Calculated properties

* NaCN (Pnma): hybrid DFT (HSE06) computed E_g^dir 7.612 eV
* CuGeSr (Imm2): DFT (r2SCAN) intensity reflection coefficient at 450 nm 50 %, intensity reflection coefficient at 550 nm 47 %, intensity reflection coefficient at 633 nm 47 %, intensity reflection coefficient at 650 nm 48 %
* Cu2V3W5 (P4/nmm): DFT (r2SCAN) crystal density 13.98 g cm⁻³, E_compound − E_competing phases 19 meV per atom
* Cu2IrPt (Fm-3m): DFT-PBEsol (remark: without LO-TO splitting) highest-frequency Γ mode without LO–TO splitting 237 cm-1
* Ga2S4Sr (Cccm), absolute temperature 300 K: DFT (r2SCAN) median velocity of phonons carrying heat along the best-conducting direction 2.4 km s⁻¹, median τ_ph (heat carriers, highest-κ direction) 7.7 ps
* delta-O3SiSr: DFT (r2SCAN) volume per atom 14 Å3/atom [experiment: O3SiSr (C2/c): volume = 14.92 Å³/atom (293 K, diffraction)]
* CuNb2Pd (P4/mmm): DFT (r2SCAN) EFG V_zz (Nb) -1.20 ×10²¹ V/m², EFG asymmetry parameter η at the Nb site 0.89, size of the Nb NMR quadrupolar coupling C_Q 9.32 MHz, highest Nb NQR frequency 1.45 MHz, EFG V_zz (Pd) -4.33 ×10²¹ V/m², EFG asymmetry parameter η at the Pd site 0.00
* BiCl4Gd3O4 (Amm2): DFT (r2SCAN) convex hull distance ΔE_hull 0.0 meV per atom, E_coh 5.47 eV per atom, crystal density 6.85 g cm⁻³, formation energy with SOC -2.855 eV per atom
* Pb5SSe3Te (I4mm), -0.75% axial strain in the [001] direction: PET-OMat-S (machine-learned potential) lowest zone-centre optic mode frequency (negative when imaginary) -53.48 cm-1
* B6Ho2Re (Pbam): DFT (r2SCAN) ε_2 at 0.5 eV excluding the intraband (Drude) term 21, ε_2 at 0.75 eV excluding the intraband (Drude) term 23, ε_2 at 1 eV excluding the intraband (Drude) term 20, ε_2 at 1.25 eV excluding the intraband (Drude) term 16, ε_2 at 1.5 eV excluding the intraband (Drude) term 12, ε_2 at 2 eV excluding the intraband (Drude) term 12
* O12Ti6V (P1): r2SCAN+U E_form -3.1 eV per atom
* junction between PbSnO3 and PbTiO3 on a (001) GdScO3 substrate: a dielectric-dependent hybrid with spin–orbit coupling (remark: this method failed a lab check: barrier for electrons) ΔE_c (PbTiO3 relative to PbSnO3) -0.275 eV
* Cd6Yb (I23): BLYP E_form -0.2 eV per atom
* As4IKO6 (P6/mmm), hole carriers: HSE06 with spin–orbit coupling Seebeck coefficient α for a doping density of 1e+18/cm³ at 900 K 719 μV/K, Seebeck coefficient α for a doping density of 1e+19/cm³ at 900 K 521 μV/K, Seebeck coefficient α for a doping density of 1e+20/cm³ at 900 K 323 μV/K, Seebeck coefficient α for a doping density of 1e+21/cm³ at 900 K 128 μV/K
* GaZnZr6 (P4/mmm): DFT (r2SCAN) (remark: metallic, and in good metals electrons carry most of the heat) Pugh's ratio B/G 1.92, speed of sound (longitudinal) 4.95 km s⁻¹, transverse sound velocity 2.75 km s⁻¹, average sound speed v_avg 3.06 km s⁻¹, Debye temperature 333 K, κ_ph,min 0.78 W m-1 K-1
* Ag2AuIn2Pd2 (C2/m): DFT (r2SCAN) Pd 4d projected DOS at the Fermi level (states/eV per Pd atom) 0.22, Ag 4d projected DOS at the Fermi level (states/eV per Ag atom) 0.052, Au 5d projected DOS at the Fermi level (states/eV per Au atom) 0.071, In 5s projected DOS at the Fermi level (states/eV per In atom) 0.12, In 5p projected DOS at the Fermi level (states/eV per In atom) 0.38